Simulation summary

| Formula | Symmetry | Case | experiment | Theory | Result |
|---|---|---|---|---|---|
| Al4RhLaSi2 | No. 123 | - | - | DFT (r2SCAN) | density ρ 4.64 g/cm3; cohesive energy (E_coh) 4.82 eV/atom; DOS at E_F 0.30 per eV per atom |
| PbSb2O6 | P-31m | +2% biaxial strain in the (0001) plane | - | DFT (PBEsol) | lowest zone-center optical phonon frequency (negative if imaginary) 71.92 cm-1; κ_l,avg (300 K) 4.721 W/m·K; κ_ph(300 K) perpendicular to the c axis 6.085 W/m·K; κ_L along the c axis at room temperature 1.994 W/m·K; κ_l,avg (300 K, no isotope scattering) 4.743 W/m·K |
| InTlSiF6 | No. 156 | - | - | r2SCAN+rVV10 | magnetic moment per atom 0.00 μB per atom |
| MoSeS | No. 12 | two-dimensional (2D) nanosheet, 2-layer | - | r2SCAN+D3(BJ) | energy of cleavage 0.45 J/m2 |
| ThBe2B2O7 | No. 31 | - | - | DFT (PBEsol) | static ε_r 22.7 |
| CsFe2F7 | P4/mmm | - | - | r2SCAN+U | magnetic moment per atom 0.00 μB per atom |
| AlLiRb2F6 | No. 186 | - | - | DFT (r2SCAN) | density ρ 3.91 g/cm3; energy relative to competing phases 7 meV atom⁻¹; cohesive energy (E_coh) 4.66 eV/atom |
| Pb3HgBr6 | P21/m | - | - | r2SCAN+rVV10 | density ρ 6.93 g/cm3; cohesive energy (E_coh) 2.80 eV/atom |
| LiAlH4 | I41/a | - | LiAlH4 (alpha, monoclinic, P21/c): highest zone-centre phonon = 1829 cm⁻¹ (powder, 300 K, Raman spectroscopy) | DFT (r2SCAN) | maximum zone-center phonon frequency without the nonanalytic correction 1789 cm-1; dominant Raman peak position (120–400 cm⁻¹ window) 173 cm-1; Raman scattering efficiency of the strongest peak in the 120–400 cm⁻¹ range 200.1 10⁻⁹ per cm and steradian; differential Raman cross-section per unit volume summed over all non-LO lines between 120 and 400 cm⁻¹ 352.6 10⁻⁹ per cm and steradian; area of the dominant Raman band in the 120–400 cm⁻¹ window normalised to the whole-spectrum area 8 % |
| MoTaSe4 | No. 160 | - | - | r2SCAN+rVV10 | density ρ 7.67 g/cm3; energy relative to competing phases 14 meV atom⁻¹; cohesive energy (E_coh) 5.03 eV/atom; DOS at E_F 0.26 per eV per atom |
| BiTlF8 | No. 4 | - | - | r2SCAN+rVV10 | density ρ 5.42 g/cm3; energy relative to competing phases 39 meV atom⁻¹; cohesive energy (E_coh) 3.17 eV/atom |
| GeAs2Te4 | No. 166 | - | - | hybrid DFT (HSE06) | theoretical smallest direct gap 0.67 eV |
| KCaRhH6 | F-43m | - | - | DFT (LDA) | enthalpy of formation -0.61 eV/atom |
| Zr2N2ClBr | R3m | sheet, 2 layers | - | PBE+D3(BJ) | energy of cleavage 0.30 J/m2 |
| W4S3O5 | Cm | sheet, 1 layer | - | MACE-MPA-0+D3(BJ) (machine-learned potential) | energy of cleavage 0.12 J/m2 |
| MgNH2Br | No. 20 | - | - | hybrid DFT (HSE06) | theoretical bandgap 5.32 eV |
| Sc2Na2Sb2O | No. 139 | - | - | r2SCAN+rVV10 | enthalpy of formation -1.55 eV/atom |
| Ga2MnNaAs | No. 129 | - | - | DFT (PBE) | density ρ 4.89 g/cm3; energy relative to competing phases 100 meV atom⁻¹; cohesive energy (E_coh) 2.85 eV/atom; DOS at E_F 0.37 per eV per atom |
| VCl2 | No. 227 | - | - | r2SCAN+U | magnetic moment per atom 0.00 μB per atom |
| As5Te7I | Cm | - | - | r2SCAN+D4 | theoretical bandgap 0.34 eV |
| ScPdAs | F-43m | - | - | DFT (r2SCAN) | V/N 18.9 Å³ per atom |
| Pr2BC | No. 12 | - | - | r2SCAN+rVV10 | V/N 22.4 Å³ per atom |
| CoB | No. 191 | - | CoB (Pnma): volume = 7.86 Å³/atom (diffraction) | DFT (r2SCAN) | V/N 8.2 Å³ per atom |
| HgTl3TeO5 | No. 2 | - | - | DD-r2SCANH with spin-orbit coupling | theoretical bandgap 2.15 eV |